Calculated properties

Task: estimate the r2SCAN meta-GGA result for Ba₃Sb₄O₁₃ (space group R3m, no. 160).
Answer: total magnetic moment per atom 0.0 μB per atom

Task: estimate the r2SCAN meta-GGA result for Ba₂CdO₂S (space group R3m, no. 160).
Answer: mass per unit volume 5.37 g/cm³, ΔE vs. competing phases 29 meV atom⁻¹ and E_coh 4.45 eV atom⁻¹

Q: What does GGA-PBE give for ZnO (+1.5% biaxial strain in the (0001) plane)?
A: The electron effective mass m* is 0.13 m_0.
In the lab, unstrained ZnO (P63mc) shows an electron mass of 0.27 m_e (mean value).

Task: estimate the PET-OMAD-S (machine-learned potential) result for cubic BAs (space group F-43m).
Answer: VRH shear modulus G 107.7 GPa, E_VRH 254.7 GPa, single-crystal elastic constant C11 243.3 GPa, single-crystal elastic constant C12 78.90 GPa, single-crystal elastic constant C44 129.1 GPa and ω_max(Γ) of the simulation cell 727.5 cm⁻¹
Experiment gives it a shear modulus of 128 GPa (zincblende, single crystal, averaged), a Young's modulus of 388 GPa (cubic, single crystal), a C11 of 285 GPa (zinc blende, single crystal, surface acoustic waves and picosecond ultrasonics), a C12 of 76 GPa (single crystal, 295 K, picosecond interferometry) and a C44 of 149 GPa (cubic, single crystal, 298 K).